Computed values

| compound | symmetry | case | theory | result | lab value |
|---|---|---|---|---|---|
| BaHgZnSb2 | Pnma | - | r2SCAN | calculated electronic band gap 0.00 eV | - |
| orthorhombic ordered Mg0.75Zn0.25 | Cmcm | - | r2SCAN | width of the energy window where the principal components of Re ε differ in sign 0.00 eV; chroma C* 1; lightness in CIE L*a*b* colour space 95; redness (a*) 0.00; yellowness (b*) -1; minimum principal-axis plasma energy ħω_p,min 6.02 eV | - |
| monoclinic Ge2BiSbTe5 | Cm | - | PBEsol | calculated electronic band gap 0.00 eV | - |
| LiBaSb | P63/mmc | - | PET-OMAD, quasi-harmonic to first order (on a structure that the potential relaxed and DFT didn't) | orientationally averaged coefficient of linear thermal expansion α at 300 K from a machine-learned interatomic potential 13.0 10⁻⁶/K; Grüneisen parameter γ at 300 K (MLIP) 0.85; MLIP-predicted coefficient of thermal expansion αa at 300 K 24.1 10⁻⁶/K; αb (300 K, MLIP) 24.1 10⁻⁶/K; axial thermal expansivity (1/c)(dc/dT) at 300 K from an ML potential -9.3 10⁻⁶/K | - |
| hexagonal TaVC2 | P-6m2 | - | PET-MAD-S 1.6 (machine-learned potential) | lowest optical phonon frequency at Γ (imaginary shown as negative) 209.0 cm^-1 | - |
| cubic NbRhPb | F-43m | - | HSE06 | calculated direct gap Eg^dir 1.63 eV | - |
| rhombohedral Sb2Se3 | R-3m | neutral missing selenium atom (V(Se)) (6-fold site), 35-atom supercell | PBE+D3(BJ) | average outward breathing displacement of the defect's nearest neighbours -0.135 angstrom; largest displacement of a host atom 0.158 angstrom | - |
| MoCrCN | R3m | - | r2SCAN | incompressibility 303 GPa | - |
| cubic In4Sb3N | P-43m | - | PBEsol | polycrystalline shear modulus in the Voigt-Reuss-Hill approximation 8.50 GPa; modulus of elasticity (Hill average) 24.22 GPa; highest Gamma-point phonon wavenumber of the calculated cell 395.8 cm^-1; ΔE_mix vs. F-43m InSb and F-43m InN 189.2 meV/atom; Poisson's ratio νH in the Hill approximation 0.425; Vickers hardness predicted by an empirical model 1.284 GPa | - |
| MgF2 | I4/m | - | r2SCAN | electronic contribution to the dielectric constant 1.76 | MgF2 (rutile, P42/mnm): electronic permittivity 1.91 |
| tetragonal LiBaBiTe | P4/nmm | - | r²SCAN+rVV10 | enthalpy of formation -1.29 eV/atom | - |
| LuYBr6 | Amm2 | - | r²SCAN+rVV10 | cell volume per atom 27.9 Å³/atom | - |
| YNi2Th2N5 | Immm | - | r2SCAN | enthalpy of formation -1.20 eV/atom | - |
| CaF2-type PtAl2 | - | at p = 4.5 GPa | AM05 | lowest optical phonon frequency at Γ (imaginary shown as negative) 257.6 cm^-1 | - |
| KAuSe2 | P4/mbm | - | HSE06 | magnetic moment per atom 0.00 μB/atom | - |
| rhombohedral ZrTaC2 | R-3m | - | LAK | electronic DOS in a window of about ±0.2 eV centered on the Fermi energy 0.255 states/eV per atom; ⟨vF⟩ 8.176 10⁵ m/s | - |
| monoclinic AuNbI6 | Cc | - | HSE06 | calculated direct gap Eg^dir 1.14 eV | - |
| monoclinic Zn2Se4O9 | P2 | - | r²SCAN+rVV10 | cell volume per atom 16.1 Å³/atom | - |
| wurtzite AlSb | - | - | PBEsol | cell volume per atom 29.1 Å³/atom | AlSb (F-43m): volume 28.86 Å³/atom (diffraction) |
| CoPAs2Cl2 | C2 | sheet, 1 layer | rev-vdW-DF2 | cleaving energy 0.22 J m-2 | - |
| tetragonal CdSnSb2 | P-4m2 | - | r²SCAN+rVV10 | ρ 5.72 g/cc; energy relative to competing phases 18 meV/atom; cohesive energy 2.61 eV/atom; DOS(EF) 0.06 per eV per atom | - |
| tetragonal Mn2FeO4Br | P4/nmm | - | PBE | enthalpy of formation -1.29 eV/atom | - |
| Ni3Cu3Sn2 | P-6m2 | - | AM05 | cell volume per atom 13.0 Å³/atom | - |
| alpha-LiAlO2 | R-3m | shear strain of +1.12% between the [0001] and [1-100] directions | PBEsol | polycrystalline longitudinal elastic wave velocity vl 9.252 km/s; transverse acoustic velocity vT in polycrystalline form 5.621 km/s; θD from the mean sound velocity 922.0 K | unstrained LiAlO2 (phase not stated): Debye temperature 676 K (calorimetric, low-temperature heat capacity) |